Simulation summary

[DFT-r2SCAN] α-Cl3Gd2N, temp. 300 K: κ_ph = 1.8 W/m-K, lattice thermal conductivity κ_pure of isotopically pure material = 1.8 W/m-K, lattice thermal conductivity at a grain size of 100 nm = 1.6 W/m-K, lattice thermal diffusivity = 1.1 mm²/s, heat capacity at constant volume (C_v) = 1.66 MJ/(m³ K), anharmonic phonon linewidth as a percentage of phonon frequency (weighted by heat capacity) = 3.8
[DFT-r2SCAN] SrMg3TiN4 (Cm), at 600 K: κ_ph = 4.4 W/m-K, lattice thermal conductivity κ_pure of isotopically pure material = 4.5 W/m-K, lattice thermal conductivity at a grain size of 100 nm = 3.6 W/m-K, lattice thermal diffusivity = 1.5 mm²/s, heat capacity at constant volume (C_v) = 2.85 MJ/(m³ K), anharmonic phonon linewidth as a percentage of phonon frequency (weighted by heat capacity) = 2.6
[DFT-r2SCAN] NiP4Si3 (I-42m), temp. 300 K: κ_ph = 46 W/m-K, lattice thermal conductivity κ_pure of isotopically pure material = 48 W/m-K, lattice thermal conductivity at a grain size of 100 nm = 16 W/m-K, lattice thermal diffusivity = 24 mm²/s, heat capacity at constant volume (C_v) = 1.93 MJ/(m³ K), anharmonic phonon linewidth as a percentage of phonon frequency (weighted by heat capacity) = 0.40 [measured: thermal conductivity = 10 W/(m K) (polycrystal, 300 K, PPMS thermal transport option)]
[DFT-r2SCAN] HfNb3O6 (R-3), temp. 300 K: κ_ph = 13 W/m-K, lattice thermal conductivity κ_pure of isotopically pure material = 13 W/m-K, lattice thermal conductivity at a grain size of 100 nm = 5.6 W/m-K, lattice thermal diffusivity = 5.9 mm²/s, heat capacity at constant volume (C_v) = 2.29 MJ/(m³ K), anharmonic phonon linewidth as a percentage of phonon frequency (weighted by heat capacity) = 0.90
[r2SCAN+U] O8P2SbV (P21/m), temp. 300 K: κ_L along a = 3.1 W/m-K, κ_ph ∥ b = 3.5 W/m-K, c-axis phonon thermal conductivity k_ph = 3.9 W/m-K
[DFT-r2SCAN] Li6MoN4 (P42/nmc), temp. 300 K: κ_L along a = 10 W/m-K, κ_ph ∥ b = 10 W/m-K, c-axis phonon thermal conductivity k_ph = 9.7 W/m-K
[DFT-r2SCAN] CuMg2V2O8 (P21/c), at 600 K: κ_L along a = 3.2 W/m-K, κ_ph ∥ b = 3.4 W/m-K, c-axis phonon thermal conductivity k_ph = 3.1 W/m-K
[r2SCAN+U] Ca2AlVO5 (Cm), at 300 K: κ_ph = 3.9 W/m-K, lattice thermal conductivity κ_pure of isotopically pure material = 3.9 W/m-K, lattice thermal conductivity at a grain size of 100 nm = 3.2 W/m-K, lattice thermal diffusivity = 1.5 mm²/s, heat capacity at constant volume (C_v) = 2.62 MJ/(m³ K), anharmonic phonon linewidth as a percentage of phonon frequency (weighted by heat capacity) = 2.4
[DFT-r2SCAN] SrLaON (R3m), at 300 K: κ_ph = 5.7 W/m-K, lattice thermal conductivity κ_pure of isotopically pure material = 5.7 W/m-K, lattice thermal conductivity at a grain size of 100 nm = 4.2 W/m-K, lattice thermal diffusivity = 2.8 mm²/s, heat capacity at constant volume (C_v) = 2.05 MJ/(m³ K), anharmonic phonon linewidth as a percentage of phonon frequency (weighted by heat capacity) = 3.3
[DFT-r2SCAN] As2O8Pd3 (P-1), temp. 600 K: κ_ph = 4.5 W/m-K, lattice thermal conductivity κ_pure of isotopically pure material = 4.5 W/m-K, lattice thermal conductivity at a grain size of 100 nm = 3.3 W/m-K, lattice thermal diffusivity = 1.7 mm²/s, heat capacity at constant volume (C_v) = 2.65 MJ/(m³ K), anharmonic phonon linewidth as a percentage of phonon frequency (weighted by heat capacity) = 4.0
[r2SCAN+U+rVV10] O1-CoO2 (P-3m1), at 600 K: κ_L along a = 93 W/m-K, κ_ph ∥ b = 93 W/m-K, c-axis phonon thermal conductivity k_ph = 2.6 W/m-K
[DFT-r2SCAN] GaNiSe8V3 (R3m), temp. 300 K: κ_L along a = 3.2 W/m-K, κ_ph ∥ b = 3.2 W/m-K, c-axis phonon thermal conductivity k_ph = 1.7 W/m-K
[DFT-r2SCAN] LiO2Sc (I41/amd), temp. 300 K: κ_L along a = 5.6 W/m-K, κ_ph ∥ b = 5.6 W/m-K, c-axis phonon thermal conductivity k_ph = 5.7 W/m-K
[DFT-r2SCAN] Li2MnS4Sn (Pna21), temp. 300 K: κ_L along a = 4.7 W/m-K, κ_ph ∥ b = 5.5 W/m-K, c-axis phonon thermal conductivity k_ph = 7.3 W/m-K
[r2SCAN+U] CoNiO6Y2 (P21/c), temp. 300 K: κ_ph = 7.5 W/m-K, lattice thermal conductivity κ_pure of isotopically pure material = 7.5 W/m-K, lattice thermal conductivity at a grain size of 100 nm = 5.1 W/m-K, lattice thermal diffusivity = 2.5 mm²/s, heat capacity at constant volume (C_v) = 3.03 MJ/(m³ K), anharmonic phonon linewidth as a percentage of phonon frequency (weighted by heat capacity) = 1.6
[DFT-r2SCAN] GaGdGe2O7 (P21/c), temp. 600 K: κ_L along a = 2.2 W/m-K, κ_ph ∥ b = 2.9 W/m-K, c-axis phonon thermal conductivity k_ph = 2.3 W/m-K